DFT results

| Compound | Space group | System | Theory | Remark | Result | lab value |
|---|---|---|---|---|---|---|
| Ti4Co7Ge6 | Im-3m | - | DFT-r2SCAN | - | colour CIELAB (L*) 79; colour CIELAB (a*) -1; colour CIELAB (b*) 2; colour CIELAB (C*) 2 | - |
| nickel(II) oxide | Fm$\bar{3}$m | - | DFT-PBE | - | static dielectric constant 27.6 | static permittivity 11.9 (single crystal, 298 K, dielectric measurement) |
| Ge in place of Ga at the interface of Pd(001) on GaAs(001) | - | 1.56×10¹⁴ per cm² | DFT-HSE06 | a coarse k-mesh; an idealized interface; the same calculation in r2SCAN failed its lab check on Si and Ge | shift of the electron barrier (doped less clean) -0.05 eV | - |
| m-zirconium dioxide | - | $\mathrm{N_{O}}$ | DFT-HSE06 | - | metastable transition level above valence band (+4/+3) 1.65 eV; metastable transition level below conduction band (+4/+3) 3.56 eV; metastable transition level above valence band (+3/+2) 1.32 eV; metastable transition level below conduction band (+3/+2) 3.89 eV; metastable transition level above valence band (+2/+1) 1.93 eV; metastable transition level below conduction band (+2/+1) 3.27 eV | - |
| La$_4$Cu$_3$Bi$_8$ | P$\bar{4}$m2 | - | r2SCAN+rVV10 | - | mean Bader charge (La) 1.47 e; mean Bader charge (Cu) -0.22 e; mean Bader charge (Bi) -0.65 e | - |
| Na4Ca2TiP4 | Cc | - | DFT-HSE06 | - | calculated least direct gap 2.31 eV; calculated band gap with spin-orbit coupling 2.02 eV | - |
| Ho$_2$Mo$_2$C$_3$ | C2/m | - | DFT-r2SCAN | - | bulk modulus 170 GPa | - |
| cubic NaCl (100)/tetragonal La$_2$O$_2$Te (102) | - | - | r2SCAN+rVV10 | - | work of separation 0.627 J/m²; shortest distance across 2.34 Å; interface dipole 0.190 eV | - |